Computed values

formula; symmetry; case; method; volume [Å³/atom]; experiment
potassium calcium terbium bromide KCaTbBr₆; P3̄1c; -; r2SCAN+rVV10; 35; -
LaYMgGa intermetallic; F4̄3m; -; r2SCAN; 27; -
HfGeO4; I41/a; -; revTPSS; 10; volume 10.34 Å³/atom (diffraction)
mercury gallium selenide HgGaSe₂; I4/mcm; at p = 4 GPa; GAM; 25; -
FeCu2Zn8; C2/m; -; r2SCAN; 13; -
potassium silver scandium chloride KAgScCl₅; C2/c; -; r2SCAN+rVV10; 26; -
cobalt gold silicide Co₂AuSi₂; P4/mbm; -; r2SCAN; 12; -
Ge4 S1 Se1 Te2; R3m; -; MS2; 23; -
lanthanum cobalt bromide La₇CoBr₁₂; R3̄; -; r2SCAN+rVV10; 34; -
calcium magnesium vanadium oxide CaMgV₂O₇; C2; -; PBEsol; 13; CaMgV2O7 (P21/c): volume 12.36 Å³/atom (diffraction)
GeSiO(PO4)2; P1; -; r2SCAN; 13; -
HfTiAl4; F-43m; -; PBEsol; 16; -
Ca0.875La0.125VO3; Pnma; random alloy; r2SCAN+U; 11; -
calcium zinc tungsten oxide CaZnW₂O₈; I4̄; -; PET-OMAD-S (machine-learned potential); 12; -
VW₅Ir₂Pt₄ intermetallic; I4̄m2; -; r2SCAN; 15; -
K4HgCdAsP; R3m; -; r2SCAN; 34; -